Computed values

Crystal	Space group	System	experiment	Method	Remark	Computed band gap [eV]
K2UBr5	Pnma	-	-	DFT-HSE06	-	3.12
LaMnSbO6	P312	(0001) biaxial strain, ε = -2%	-	HISS	-	5.04
BaTi2Ir2	I4/mmm	-	-	HSE12s	-	0.00
bismuth manganite (BiMnO3)	Pnma	-	BiMnO3 (monoclinic distorted perovskite, C2/c): band gap 0.9 eV (powder, soft X-ray emission and absorption)	r²SCAN+U	-	0.42
Li2Ba2RuO6	C2/m	-	-	DFT-HSE06	-	1.00
GaAsSe	Pnma	-	-	DFT-HSE06	-	1.81
GaAl3Sb4	P-43m	-	-	HSE06 with spin-orbit coupling	-	0.90
La2CoTiO6	P21/c	-	-	DFT-HSE06	-	3.83
Ba2NiP3	P21/c	-	-	DFT-HSE06	-	0.00
Nb11Os	Immm	-	-	LDA (VWN)	-	0.00
LiAcNpO5	C2/c	-	-	DFT-HSE06	-	3.86
Ag4Ta2AsPO12	P1	-	-	HSE12s	-	3.76
monoclinic lithium metaborate	-	-	optical gap 7.56 eV (vacuum-UV transmission cutoff)	r²SCAN+rVV10	-	6.44
Li2SnF6	P-31m	-	-	SG4	-	5.17
Lu2S3	R-3m	-	Lu2S3 (R-3c): band gap 3.44 eV (295 K, optical absorption edge)	DFT-PBEsol	-	1.99
aluminum sulfide (Al2S3)	C2/m	-	Al2S3 (α, P61): band gap 4.1 eV (300 K)	DFT-r2SCAN	-	2.13
InSbSSe2	P3m1	shear strain of +1.5% between the [11-20] and [1-100] directions	-	HSE06+D3(BJ)	-	0.70
Mn3PaO6	P1	-	-	DFT-HSE06	-	2.52
double perovskite Sr2TmSbO6	-	-	-	DFT-r2SCAN	4f levels left out	4.70
Co2P2O7	C2/m	(110) surface, 10.0 Å film	-	DFT-HSE06	doubtful: two programs disagree under PBEsol	4.46
ordered Co2Hf0.5Zr0.5Si2	Cmmm	-	-	DFT-PBEsol	-	0.00
Ag2In2SiS6	Cc	-	band gap 2.41 eV (monoclinic)	DFT-HSE06	-	2.12
NbCrB4	Immm	-	-	DFT-r2SCAN	-	0.00
NbTaV	Imma	-	-	PBEsol+DMFT	-	0.00
C11H10CrO3	P21/m	-	-	DFT-HSE06	-	4.08
C7H12AlBCl6N2	P21	-	-	DFT-HSE06	-	3.89
LuCu4	I4/m	-	-	BEEF-vdW	-	0.00
MnTaO4	P-1	-	-	GW (G0W0@r²SCAN)	-	2.32
MnTiTaO6	P42nm	-	-	DFT-HSE06	-	2.65
TiWC2	R-3m	-	-	DFT-r2SCAN	-	0.00
Ag9InAl2	P4/mmm	-	-	DFT-r2SCAN	-	0.00
Ta3W5	P4/mmm	-	-	DFT-r2SCAN	-	0.00